DFT results

* Na6 S4 Zn1 in P6_3mc: r2SCAN electron DOS effective mass 0.30 m_0, conduction-band effective DOS at 300 K 4.2e+18 per cm³, energy difference between the first and second conduction bands 1.25 eV, effective hole mass 1.3 m_0, hole density-of-states effective mass 1.8 m_0, effective DOS Nv (T = 300 K) 6.2e+19 per cm³
* CsYCrCl6 in C2: r2SCAN+U+rVV10 shifted to the HSE06 gap principal refractive index at 589 nm (axis inclined 43° to c) 1.62, nb(589 nm) 1.65, 589 nm refractive index along an indicatrix axis inclined at 46° to a 1.66
* Al1 Au2 Ba1 Ga1 in P4/nmm: HISS calculated electronic band gap 0.00 eV
* O6 Ta2 V1 in P4_2/mnm, (100) facet, 9.5 Å film: sX-LDA (remark: not the ground state) max. atomic spin moment ms 2.696 μB
* trigonal dilithium hexafluorozirconate: SevenNet-0+D3(BJ) (machine-learned potential) volume 11.3 A^3/atom [observed: volume 11.12 Å³/atom (diffraction)]
* KEuPSe4 in P21/m: r2SCAN+rVV10 slope of Eg versus pressure -22.5 meV/GPa, calculated band gap volume deformation potential 0.47 eV, calculated derivative of the smallest direct gap with respect to ln V 0.46 eV, fractional change in magnetic moment per fractional change in volume 0.01, bulk modulus (K) 20.7 GPa
* BaPdSn2Ge in I4mm: r2SCAN real relative permittivity (n² − k²) at 633 nm 4.4, Im(ε) at 633 nm 22
* Al1 In1 S4 Zn1 in I-4: PBEsol lowest q = 0 optical phonon frequency ν_opt (minus sign if imaginary) 90.44 cm⁻¹, average high-frequency dielectric constant 5.966, average lattice thermal conductivity at 300 K 8.621 W/(m·K), basal-plane (⊥ c) lattice thermal conductivity at T = 300 K 8.370 W/(m·K), direction-averaged lattice contribution to the thermal conductivity at 300 K with every element isotopically pure 8.781 W/(m·K), direction-averaged n(0) 2.442
* Cu1 S6 Se2 Ta1 W3 in P6_3mc: r2SCAN+rVV10 theoretical density 7.83 g/cm³, signed distance to the hull of all other phases (positive above) 32 meV atom⁻¹, cohesive energy Ec 5.56 eV atom⁻¹
* F6 Mo1 Ni1 in R-3: r2SCAN+U electron band mass 30.00 m_0
* Fr1 Na1 Rb1 Sb1 in P-3m1: r2SCAN+rVV10 principal component of the electric field gradient at the sodium site 1.73 ×10²¹ V/m², asymmetry parameter of the electric field gradient at Na 0.00, magnitude of the Na quadrupole coupling constant 4.36 MHz, highest-frequency Na NQR line 2.18 MHz, principal component of the electric field gradient at the antimony site -0.36 ×10²¹ V/m², asymmetry parameter of the electric field gradient at Sb 0.00
* Ga1 P3 Si1 in Pnma: r2SCAN B/G 1.43, longitudinal speed of sound 6.68 km s⁻¹, transverse acoustic velocity 4.02 km s⁻¹, average sound velocity 4.44 km s⁻¹, Debye temperature 502 K, minimum lattice thermal conductivity 1.2 W/(m·K)
* AuInTe4 in C2/m, +1.5% biaxial strain in the (001) plane: HSE06 lowest q = 0 optical phonon frequency ν_opt (minus sign if imaginary) 32.73 cm⁻¹
* C1 N5 V6 in P-3m1: HSE06 volume 8.5 A^3/atom
* Bi2 Na3 S6 Sc1 in C2/m: r2SCAN shifted to the HSE06 gap long-wavelength refractive index 2.70, electronic dielectric constant 7.31, real refractive index (589 nm) 2.98, Δn (long-wavelength limit) 0.288, Δn(589 nm) 0.430, Abbe coefficient 7.0
* Nb2Se (100) (C2/m) deposited on BaAgSb (10-12) (P6_3/mmc): r2SCAN+rVV10 (remark: this method failed a lab check: work of separation) work per unit area to separate the interface into two free surfaces 1.20 J/m²
* As1 Er1 O4 in I4_1/amd: r2SCAN shifted to the HSE06 gap long-wavelength refractive index 1.79, electronic dielectric constant 3.21, real refractive index (589 nm) 1.81, Δn (long-wavelength limit) 0.093, Δn(589 nm) 0.097, Abbe coefficient 59
* Cd3 Mg1 O4 in Cmmm: r2SCAN frequency of the most intense IR-active phonon 245 cm⁻¹, IIR of the strongest band 1219 km/mol, sum of IR intensities 5088 km/mol, largest ωLO among the polar modes 533 cm⁻¹
* Mg1 O4 Tl2 in Imma: r2SCAN shifted to the HSE06 gap long-wavelength refractive index 2.37, electronic dielectric constant 5.60, real refractive index (589 nm) 2.53, Δn (long-wavelength limit) 0.108, Δn(589 nm) 0.229, optical absorption edge at 1 μm⁻¹ (direct transitions only) 1.01 eV
* Heusler Co2MnSi in Fm-3m, Sb at infinite dilution: r2SCAN (remark: it replaces Si; with a chemical potential of -1.51 eV for the replaced atom) enthalpy of solution from the pure element 0.35 eV
* SiNF in Pmn21: r2SCAN+rVV10 layer-to-layer distance in the crystal 4.82 Å, closest atomic contact between neighboring layers 2.87 Å
* Co1 Ge3 Sr1 in Cmmm: r2SCAN n(Co 3d) per atom summed over filled states 8.0, occupied Co 3d band center relative to the Fermi level -1.78 eV, n(Ge 4s) per atom summed over filled states 1.5, occupied Ge 4s band center relative to the Fermi level -8.50 eV, n(Ge 4p) per atom summed over filled states 2.9, occupied Ge 4p band center relative to the Fermi level -2.86 eV
* nickel(IV) oxide (NiO2) in R-3m: r2SCAN+U+rVV10 volume 9.7 A^3/atom
* Al3 As3 Ga2 Sb2 in Cm: PET-OMAD-S (machine-learned potential) incompressibility 59 GPa
* Ba0.9Ca0.1MoO4 in I41/a, random alloy: HSE06 calculated electronic band gap 5.47 eV
* Pt1 Sb1 Te1 in Pmn2_1: r2SCAN+rVV10 incompressibility 105 GPa
* Ba3 Fe1 O7 Sb1 in I4mm: r2SCAN+U ΔEf -2.50 eV atom⁻¹
* MgMnIr in P4/nmm: r2SCAN modulus of rigidity 62 GPa, Young modulus 153 GPa
* V2CoNiSi2 in P-4m2, +0.5% biaxial strain in the (001) plane: AM05 calculated electronic band gap 0.00 eV
* inverse perovskite Sc3AlC: r2SCAN principal component of the electric field gradient at the scandium site -10.4 ×10²¹ V/m², asymmetry parameter of the electric field gradient at Sc 0.00, magnitude of the Sc quadrupole coupling constant 55.1 MHz, highest-frequency Sc NQR line 11.8 MHz, principal component of the electric field gradient at the aluminum site 0.00 ×10²¹ V/m², principal component of the electric field gradient at the carbon site 0.00 ×10²¹ V/m²
* Nb1 Ti2 Zn6 in P6/mmm: r2SCAN fractional change in magnetic moment per fractional change in volume 3.40, bulk modulus (K) 124 GPa
* Ge1 Ni2 Si1 in P2_1/m, Fe at an interstitial site (Fe_i): r2SCAN (remark: with one Ni atom pushed out of its site, sensitive to the k-mesh, with the framework broken) interstitial iron binding energy -1.25 eV